Ac1 N4 P1 Zn2 (I-42m) | rSCAN | calculated bandgap 1.9 eV
Na2TlInSe4 (I-4) | r2SCAN+rVV10 | electron effective mass 0.27 m_e
LiTaO2 (P63/mmc) | DFT-r2SCAN | peak center of the strongest Raman line 422 cm^-1 | percent area of the most intense Raman band 74 | absolute Raman scattering efficiency of the strongest line 1000 ×10⁻⁹ per cm per sr | Raman efficiency summed over all modes 1400 ×10⁻⁹ per cm per sr | mean optical dielectric constant 7.37
Cs1 Ga2 Sb1 Te2 (P-4m2) | r2SCAN+rVV10 | formation enthalpy -0.6 eV atom⁻¹
Heusler YAu₂In (Fm-3m) | DFT-r2SCAN | volume-normalized absorption cross section of a small nanosphere in water (400–700 nm) 29 μm²/μm³ | volume-normalized absorption cross section of a small nanosphere in water (700–1350 nm) 2.8 μm²/μm³
alpha-BeCl₂ | r2SCAN+rVV10 and r2SCAN | conduction-band Fröhlich electron–phonon coupling constant 1.06 | conduction-band polaron binding energy 83 meV | effective mass of the electron polaron 0.75 m_e | valence-band Fröhlich constant 2.61 | hole polaron binding energy 209 meV | effective mass of the hole polaron 7.1 m_e
Bi1 Cr1 Se3 (P2₁/m) | r2SCAN+rVV10 | hydrostatic pressure coefficient of the energy gap -56.6 meV/GPa | calculated volume deformation potential of the band gap aV 1.81 eV | calculated V(∂Eg^dir/∂V) 2.06 eV | fractional change in magnetic moment per fractional change in volume 0.25 | K 32.1 GPa
Ca2 Cu1 I1 O2 (R-3m) | DFT-r2SCAN | nearest-neighbour Cu–O distance 1.80 angstrom | nearest-neighbour Ca–O distance 2.30 angstrom | nearest-neighbour Ca–I distance 3.30 angstrom
Cl6 Rb2 Ti1 (R-3), lattice parameters set to Rb₂ZrCl₆ values | BLYP | calculated bandgap 2.2 eV
full-Heusler Co₂MnGa | r2SCAN-L | formation enthalpy -0.3 eV atom⁻¹; vs measured: formation enthalpy -120 kJ/mol (powder, 298 K, high-temperature direct synthesis calorimetry)
O20 Sn7 Ti3 (110) (Cmmm), terminated by 5 O, with Ti₂Sn₃ beneath, from the bulk band edges | DFT-HSE06 | surface EA 5.2 eV
Cu1 Ga1 Zr1 (P6₃/mmc) | DFT-PBEsol | near-Fermi-level density of states (DOS, window half-width ≈ 0.4 eV) 0.709 states/eV per atom
Al3 Nb2 Pt1 (P6₃/mmc) | DFT-r2SCAN | electron-phonon resistivity at 300 K 17 μΩ·cm
FeZrCl6 (P-31c) | r2SCAN+rVV10 | sliding barrier ΔE_slide 1.09 meV/Å^2
Ga2AlInPAs3 (Pm), 1 + 1 superlattice | DFT-r2SCAN | mean atomic volume 23 Å³/atom
Sr2Zn6Sn3 (P-62m) | DFT-r2SCAN | density of electronic states at εF 0.20 per eV per atom
Rb2AgPbBr5 (Cmc21) | r2SCAN+rVV10 | calculated smallest direct gap 2.81 eV | calculated electronic band gap Eg with SOC included 2.28 eV
Bi2 Cr1 O6 (P4₂/mnm) | DFT-r2SCAN | electronic density of states N(EF) with SO coupling 0.12 per eV per atom
Mo4SnGeC2 (P-6m2) | DFT-r2SCAN | n(Ge 4s) per atom summed over filled states 1.4 | centre of gravity of the occupied Ge 4s states with respect to the Fermi energy -9.44 eV | n(Ge 4p) per atom summed over filled states 2.7 | centre of gravity of the occupied Ge 4p states with respect to the Fermi energy -3.87 eV | n(C 2p) per atom summed over filled states 3.1 | centre of gravity of the occupied C 2p states with respect to the Fermi energy -5.59 eV
Ba1 Br3 H3 O3 Sr2 (R3) | DFT-PBEsol | formation enthalpy -2.1 eV atom⁻¹
NiCuAuZn (Pmmm) | DFT-r2SCAN | ε2 at 0.5 eV excluding the intraband (Drude) term 36 | ε2 at 0.75 eV excluding the intraband (Drude) term 40 | ε2 at 1 eV excluding the intraband (Drude) term 38 | ε2 at 1.25 eV excluding the intraband (Drude) term 32 | ε2 at 1.5 eV excluding the intraband (Drude) term 26 | ε2 at 2 eV excluding the intraband (Drude) term 23
Ge1 O6 Se2 (Pa-3), Sb-for-Ge substitution (SbGe) | r2SCAN with HSE06 band edges (remark: further charges may be stable) | ZPL position for hole capture by a center of charge -1 4.05 eV | reorganization energy for hole capture by the q = -1 defect 1.08 eV | mean energy of the phonons coupled to hole capture by a centre of charge -1 73 meV | lower bound on the Huang–Rhys factor S for hole capture in charge state -1 14.8 | ΔEb (classical, nonradiative hole capture, q = -1) 2.03 eV | peak photon energy emitted if hole capture by the -1 charge state is radiative 2.97 eV
C₇H₂AgI₃O₂ (P2₁/c) | r2SCAN+rVV10 | hydrostatic pressure coefficient of the energy gap -48.6 meV/GPa | calculated volume deformation potential of the band gap aV 0.68 eV | calculated V(∂Eg^dir/∂V) 1.78 eV | K 14.0 GPa
Cu2 Ru1 Sc2 (I4/mmm) | DFT-r2SCAN | Bader volume averaged over Sc sites 10.5 Å3 | Bader volume averaged over Ru sites 23.8 Å3 | Bader volume averaged over Cu sites 16.4 Å3
Rb2NaRuF6 (Fm-3m), (110) surface, 9.0 Å film | r2SCAN+D3(BJ) | maximum atom-resolved spin moment 0.709 Bohr magnetons
Ga1 La1 Rh1 (C2/m) | DFT-r2SCAN | near-Fermi-level density of states (DOS, window half-width ≈ 0.2 eV) 0.575 states/eV per atom | ħω_p (directional average) 3.983 eV | mean ρ0 × λ over crystal directions 15.63 10⁻¹⁶ Ω m²
As1 Cd1 P3 Sn2 Zn1 (P1) | r2SCAN+rVV10 | formation enthalpy -0.2 eV atom⁻¹
Cd1 Mg1 S1 Se1 (P-4m2) | PET-MAD-S 1.6 (machine-learned potential) | formation enthalpy -1.2 eV atom⁻¹
Cl4 Co1 K1 Na1 (P2₁/m) | r2SCAN+U+rVV10 | magnetization M 0.0 μ_B/atom
Ge3 Ni4 Y2 Zn1 (P-4m2) | DFT-r2SCAN | n(Y 4d) per atom summed over filled states 2.2 | centre of gravity of the occupied Y 4d states with respect to the Fermi energy -2.63 eV | n(Ni 3d) per atom summed over filled states 8.9 | centre of gravity of the occupied Ni 3d states with respect to the Fermi energy -2.00 eV | n(Zn 3d) per atom summed over filled states 9.9 | centre of gravity of the occupied Zn 3d states with respect to the Fermi energy -7.39 eV
Re2P (Pnma) | DFT-PBEsol | c33 538 GPa | c44 227 GPa | c66 188 GPa
SrPd2Zn4 (P42/mnm) | DFT-r2SCAN | single-crystal elastic constant C11 106 GPa | single-crystal elastic constant C12 73.9 GPa | single-crystal elastic constant C13 77.0 GPa | single-crystal elastic constant C33 144 GPa | single-crystal elastic constant C44 36.5 GPa | single-crystal elastic constant C66 37.6 GPa